First-principles data

r2SCAN gives CoNi9Pt2 (P4/mmm) (remark: metallic, and in good metals electrons carry most of the heat) a B/G of 2.33, a longitudinal wave velocity of 5.41 km s⁻¹, a transverse elastic wave velocity vt of 2.83 km s⁻¹, an average sound velocity of 3.16 km s⁻¹, a θ_Debye of 418 K and a minimum lattice contribution to the thermal conductivity of 1.2 W/mK.
rev-vdW-DF2 gives ilmenite-type zinc metastannate (R-3) a calculated VBM–CBM gap of 1.40 eV. As measured, ZnSnO3 (R-3) has a band gap of 3.7 eV (powder, optical absorption).
r2SCAN shifted to the HSE06 gap gives W2AgYO8 (P2/c) a static index of refraction (electronic only) of 2.20, an optical dielectric constant of 4.82, an index of refraction n for 589 nm light of 2.28, a birefringence in the long-wavelength limit of 0.162, a birefringence Δn at 589 nm of 0.191 and an Abbe number of 19.
r2SCAN predicts that BaCu2(PO4)2·H2O (P212121) has an electron effective mass along b of 8.7 m₀ and an electron mass parallel to the a-axis of 19 m₀.
r2SCAN+rVV10 shifted to the HSE06 gap predicts that TlAgRe2O8 (C2/m) has a n(589 nm) nearly ⊥ ab of 2.08, a refractive index along the b axis at 589 nm of 2.12 and a principal refractive index at 589 nm (9° from a) of 2.15.
r2SCAN + SOC gives VPd3Pt2 (Cmmm) a V orbital moment for magnetization along the c axis of 0.059 μ_B, a Pt orbital moment for magnetization along the c axis of 0.049 μ_B, a m_orb(V) for M ∥ b of 0.015 μ_B and a m_orb(Pt) for M ∥ b of 0.054 μ_B.
r2SCAN+rVV10 gives Ca4AsCl5 (C2/m) an effective mass of electrons of 0.55 m₀.
HSE06 gives L12 Pd3Pt (Pm-3m) (-3% isotropic strain within the (001) plane) a calculated VBM–CBM gap of 0.00 eV.
r2SCAN+rVV10 gives ZnSr2AsP (Cmc21) (300 K) a third-order anharmonic force in classically sampled thermal configurations as a percent of the harmonic force of 18, a percent of heat-carrying phonon scattering due to four-phonon processes of 19 and a 100 × κC/(κP + κC) of 20.
PET-OMat-S (machine-learned potential) predicts that CsRbHCl (R3m) has a B0 of 11 GPa.
r2SCAN gives AgPtPd2 (Cmmm) a lightness in the CIE L*a*b* color space of 85, an a* value of 1, a b* of 5 and a C* (CIELAB color) of 5.
PBEsol+DMFT at 600 K with a fixed double counting gives Co2TiIn (P4/mmm) a share of the density of states projected onto magnetic ions at the poorer gap edge in dynamical mean-field theory (0 if there is no gap or a wide band sets it) of 0.00 %.